Y-Rh-Au compound Y5RhAu2 (Pbam, No. 55)
functional: DFT-r2SCAN
Y 4d PDOS per atom integrated over occupied states: 2.0
Y 4d-band center vs. EF (occupied states): -1.89 eV
Rh 4d PDOS per atom integrated over occupied states: 8.4
Rh 4d-band center vs. EF (occupied states): -2.87 eV
Au 5d PDOS per atom integrated over occupied states: 9.5
Au 5d-band center vs. EF (occupied states): -5.05 eV

shortite Na2Ca2(CO3)3
functional: G0W0@r2SCAN
calculated fundamental band gap from G₀W₀: 8.22 eV
expt.: optical gap = 6.05 eV (powder, UV cutoff edge in diffuse reflectance)

KNp2Te6 (Immm), +3% biaxial strain in the (001) plane, other dimensions held
functional: r2SCAN+SOC
remark: doubtful: the k-mesh, or the interpolation on it, may be too coarse
net spin moment: 0.70 μB/atom

vanadium zirconium nitride V2ZrN (Cmmm, No. 65)
functional: DFT-HSE06
electronic DOS in a window of about ±0.2 eV centered on the Fermi energy: 0.608 states/eV per atom
average Fermi velocity: 3.106 10⁵ m/s

Hf3ZrO8 (I-42m)
functional: MS0
calculated electronic band gap: 5.00 eV

La2MgGa (P4/mmm)
functional: DFT-r2SCAN
Re(ε) at 633 nm: -3.6
ε2 at 633 nm: 24

Y-Rh-Ga compound YRhGa2 (Cmcm, No. 63)
functional: DFT-r2SCAN
average partial charge on yttrium by Bader partitioning: 1.69 e
average partial charge on rhodium by Bader partitioning: -1.30 e
average partial charge on gallium by Bader partitioning: -0.20 e

strontium gallium ruthenium oxide Sr2GaRuO6 (Fm-3m, No. 225)
functional: DFT-r2SCAN
magnitude of e²qQ/h at the Ga site: 0.048 MHz
frequency of the uppermost Ga NQR line: 0.024 MHz
Vzz at the Ru nucleus: -0.145 ×10²¹ V/m²
(Vxx − Vyy)/Vzz at the Ru site: 0.00
magnitude of e²qQ/h at the Ru site: 1.61 MHz
frequency of the uppermost Ru NQR line: 0.483 MHz

rock salt InP, biaxial ε∥ = -0.5%, (001) plane
functional: AM05
average volume per atom: 20.6 Å3/atom
expt.: unstrained InP (F-43m): volume = 25.27 Å³/atom (diffraction)

diaboleite (Pb2Cu(OH)4Cl2)
functional: r2SCAN+rVV10
E_hull: 5 meV per atom
atomization energy per atom: 3.78 eV per atom
crystal density: 5.51 g cm⁻³
E_form (SOC): -1.135 eV per atom
expt.: density = 5.42 g/cm³ (diaboleite, single crystal, microbalance)

La-Ag-Ga compound LaAg2Ga2 (P4/nmm, No. 129)
functional: DFT-r2SCAN
plasma energy: 4.97 eV
√⟨v_F²⟩: 5.77 ×10⁵ m/s
resistivity–mean free path product (ρλ): 12.5 ×10⁻¹⁶ Ω m²
minimum unscreened plasma frequency: 4.34 eV
highest plasma frequency ωp in any direction: 5.26 eV
best-axis ρλ: 11.0 ×10⁻¹⁶ Ω m²

Ca-Y-Au compound CaY5Au6 (Cmmm, No. 65)
functional: DFT-r2SCAN
average volume per atom: 23.1 Å3/atom

strontium platinum nitride Sr8PtN4 (R-3m, No. 166), (0001)-oriented surface
functional: r2SCAN+rVV10
surface energy σ: 0.62 J/m^2

Ca2AuO2I (R-3m, No. 166)
functional: DFT-r2SCAN
elastic-constant Debye temperature TD: 244.1 K

strontium gold arsenide Sr8AuAs5 (I-4, No. 82)
functional: r2SCAN+rVV10
C16: -2.9 GPa

La-Cu-Al compound LaCu4Al2 (I4/mmm, No. 139)
functional: DFT-r2SCAN
partial DOS of La 5d states at EF per eV and La atom: 0.77
partial DOS of La 4f states at EF per eV and La atom: 0.083
partial DOS of Cu 3d states at EF per eV and Cu atom: 0.10
partial DOS of Al 3p states at EF per eV and Al atom: 0.42